Calculated properties

crystal	symmetry	case	method	result	measured
RbCu3PdO6	P-3m1	-	r²SCAN	crystal density 3.99 g/cc; formation energy with respect to competing phases 20 meV per atom; crystal binding energy relative to isolated atoms 3.85 eV atom⁻¹; density of states at the Fermi level 0.30 per eV per atom	-
ScHf3Ni2	Fmm2	-	r²SCAN	crystal density 10.81 g/cc; formation energy with respect to competing phases 81 meV per atom; crystal binding energy relative to isolated atoms 5.67 eV atom⁻¹; density of states at the Fermi level 1.01 per eV per atom	-
Ni2SnP	Pnma	-	r²SCAN	net spin moment 0.00 μB/atom	-
Tl3PaSe4	I-43m	-	r2SCAN+rVV10	ΔEf -0.74 eV atom⁻¹	-
ZrRh6Si4	P-6m2	-	r²SCAN	formation energy with respect to competing phases -25 meV per atom; density of states at the Fermi level 0.34 per eV per atom	-
SrCuSi	P-6m2	wavelength: 555, thickness: 10	GGA-PBEsol	a* -8; b* (yellowness/blueness) 23; C*ab 24; flat-surface solar absorptance 39 %; width of the energy window where the principal components of Re ε differ in sign 0.36 eV	-
ordered Cs0.5Rb0.5SnI3	Fm-3m	-	HSE06 with spin-orbit coupling	computed VBM–CBM gap 0.06 eV	Cs0.5Rb0.5SnI3 (alloy, Pnma): band gap = 1.5 eV (film, photoluminescence peak)
SiC	P3m1	-0.75% (0001) biaxial strain	GGA-PBEsol	computed VBM–CBM gap 0.33 eV	unstrained SiC (3C): band gap = 2.3 eV (indirect; same value listed for 0 K and room temperature)